DFT results

Within r²SCAN, a dilute Al solute in LuNi4B in P6/mmm (remark: it replaces Ni) is found to have a solution energy at the solubility limit of -0.31 eV and a solute misfit volume of 3.8 Å³ per solute atom.
PtNiSi in P3m1 was studied in r²SCAN, where its D(E) averaged from about 0.2 eV below to about 0.2 eV above EF equals 0.364 states/eV per atom, its Drude plasma energy ħω_p averaged over directions equals 5.348 eV, its free-carrier plasma energy in the ab plane equals 5.475 eV, its ħω_p,c equals 5.085 eV, its ρ × λ (directional average) equals 11.84 10⁻¹⁶ Ω m² and its ρ0λ within the basal plane equals 11.98 10⁻¹⁶ Ω m².
Ga4SnO7 in Pc was studied in PBEsol (remark: doubtful), where its harmonic average of the effective mass of holes over crystal directions equals 2.301 m_0.
Within r²SCAN+rVV10, HfTe5 in Cm is found to have an exfoliation energy (E_exf) of 18.1 meV/Å^2, a per-atom exfoliation energy of 83 meV/atom and a vacuum level shift ΔE_vac across the layer of 0.02 eV.
Within HSE06, Cs2NaLiTe2 in P-4m2 is found to have a calculated energy gap of 3.03 eV.
HfAg2F8 in P-3m1 was studied in r²SCAN, where its slope of Eg versus pressure equals 0.2 meV/GPa, its calculated V(dE_g/dV) equals -0.02 eV, its calculated slope of the minimum direct gap vs. ln(V/V0) equals -0.01 eV, its logarithmic volume derivative of the magnetic moment equals 0.34 and its incompressibility K equals 77.6 GPa.
MoNi4Rh in F-43m was studied in r²SCAN, where its local magnetic moment on Mo equals -0.04 μ_B, its local magnetic moment on Ni equals 0.41 μ_B and its local magnetic moment on Rh equals 0.24 μ_B.
Within r²SCAN, TiMgCu2STe3 in Cm is found to have a mean atomic volume of 26.1 Å³ per atom.
Within r²SCAN + spin-orbit coupling, electron carriers in Sn2InBi3Se8 in C2/m (remark: The undoped crystal's own electrons and holes change the coefficient by 10 μV/K or more up to 10¹⁹ per cm³ at 300 K, up to 10¹⁹ at 600 K and up to 10²⁰ at 900 K, and the second set's often at heavier doping and lower temperature too. Those values hang on the gap, and on giving electrons and holes the same relaxation time. r2SCAN usually makes a gap too narrow. HSE06 gives these bands a gap of 0.08 eV) is found to have a largest ratio of power factor to scattering time at room temperature of 2.6 ×10¹⁰ W/(m K² s), a largest ratio of power factor to scattering time at 600 K of 3.8 ×10¹⁰ W/(m K² s) and a largest ratio of power factor to scattering time at 900 K of 5.3 ×10¹⁰ W/(m K² s).
Within r²SCAN, Re2Mn3Be in Cmcm is found to have a net spin moment of 0.00 μB/atom.
Within HSE06, Rb3Cs5F8 in R-3m is found to have a calculated energy gap of 7.27 eV.
kieserite-type FeSO4·H2O was studied in r²SCAN+U, where its bulk elastic modulus equals 52 GPa. Measurements on it find a bulk modulus of 45.2 GPa (high-pressure XRD).
Within PET-OMat-S (machine-learned potential), RuAu in P4/nmm is found to have a bulk elastic modulus of 179 GPa.
Within diffusion Monte Carlo on cohesion (with LDA's fixed nodes), BaSiN2 in Cmce is found to have a diffusion Monte Carlo cohesive energy of 5.46 eV/atom.
AlMn3La2Sr2Si4B12 in C2 was studied in r²SCAN, where its G equals 96 GPa and its elastic modulus equals 225 GPa.
CoRh6Au in P4/mmm was studied in BEEF-vdW (remark: not the ground state; doubtful: it includes the strain energy of another functional's geometry), where its formation energy equals 0.16 eV/atom.
rock-salt TiC in Fm-3m was studied in PBEsol, where its G equals 190 GPa and its elastic modulus equals 461 GPa. Measurements on it find a shear modulus of 186 GPa (face centered cubic) and a Young's modulus of 450 GPa.
Within r²SCAN+rVV10, BiLa6Se5 in C2/m is found to have a 5d-projected electron count per La site in the occupied bands of 2.1, a 4f-projected electron count per La site in the occupied bands of 0.2, a barycentre of the filled part of the La 4f band referenced to the Fermi energy of -2.17 eV, a 6s-projected electron count per Bi site in the occupied bands of 1.5, a barycentre of the filled part of the Bi 6s band referenced to the Fermi energy of -11.00 eV and a 6p-projected electron count per Bi site in the occupied bands of 3.6.
Within PBE0, Li on Be's site next to a vacancy of O in wurtzite BeO in P63mc (remark: some electrons of Li_Be–v_O(-4) may be the host's own; Li_Be–v_O(-4) has rearranged away from the named sites; Li_Be–v_O(-4) may not be converged; v_O(-3) has rearranged away from the named sites) is found to have a binding energy (energy cost of separating the pair) for (Li_Be-V_O)^{-4} from Li_Be^{-1} + V_O^{-3} of -1.32 eV.
C26H42N4 in P-1 was studied in r²SCAN+rVV10, where its average partial charge on carbon by Bader partitioning equals 0.10 e, its average partial charge on hydrogen by Bader partitioning equals 0.01 e and its average partial charge on nitrogen by Bader partitioning equals -0.75 e.
Within HSE06, Ge incorporated on the Y site (Ge_Y) in yttrium-oxygen glass (40 at.% Y and 60 at.% O) (averaged over sites) (remark: this method failed its lab check; a learned potential made the glass) is found to have an effective U for charge state 0 of -1.64 eV.
Ir4NbLa2Si3 in P-4m2 was studied in r²SCAN, where its net spin moment equals 0.03 μB/atom.
Electron carriers in Al6B5O15F3 in P6_3/m was studied in HSE06 + spin-orbit coupling, where its thermoelectric power at 900 K and a carrier density of 1e+18 cm⁻³ equals -564 μV K⁻¹, its thermoelectric power at 900 K and a carrier density of 1e+19 cm⁻³ equals -367 μV K⁻¹ and its thermoelectric power at 900 K and a carrier density of 1e+20 cm⁻³ equals -179 μV K⁻¹.
Within PBEsol+DMFT, V3Ir3Ge2Si in P-62m is found to have a largest lasting magnetic moment of any d shell in the paramagnetic regime of 1.527 μ_B, a max. d-shell μ_inst of 2.337 μ_B and an effective mass enhancement of 2.667.
Within r²SCAN, Sn3InSr2 in Cm is found to have a maximum ρλ over the transport axes of 30.4 ×10⁻¹⁶ Ω m².
In4Cs4As3P in P1 was studied in PBEsol, where its formation energy equals -0.43 eV/atom.
Sr5Ga9 in R-3m was studied in r²SCAN, where its imaginary part of the interband dielectric function at 3 eV equals 14 and its imaginary part of the interband dielectric function at 5 eV equals 5.7.
PbSrBaBr6 in P-31c was studied in r²SCAN+rVV10, where its average QTAIM atomic volume of Ba equals 29.1 Å³, its average QTAIM atomic volume of Sr equals 19.5 Å³, its average QTAIM atomic volume of Pb equals 25.2 Å³ and its average QTAIM atomic volume of Br equals 44.9 Å³.
Ir3Zr5 in P6_3/mcm was studied in r²SCAN, where its imaginary part of the interband dielectric function at 3 eV equals 18 and its imaginary part of the interband dielectric function at 5 eV equals 11.
LaSF(001) grown on Sr3Ti2O7(001) was studied in r²SCAN+rVV10, where its separation work equals 0.82 J/m^2, its closest atomic contact across the interface equals 2.88 Å and its interfacial dipole energy equals 1.59 eV.
Within r²SCAN, MnCr2Se4 in C2/m is found to have a square root of the per-axis mean-square displacement (MSD) of Mn at 0 K of 0.051 Å, a square root of the per-axis mean-square displacement (MSD) of Cr at 0 K of 0.042 Å and a square root of the per-axis mean-square displacement (MSD) of Se at 0 K of 0.041 Å.
Within PBEsol, Cl substituting for O (site 1 of 3) in RuO2 in C2/m (1 in 24) is found to have a D(E) averaged from about 0.4 eV below to about 0.4 eV above EF of 0.622 states/eV per atom.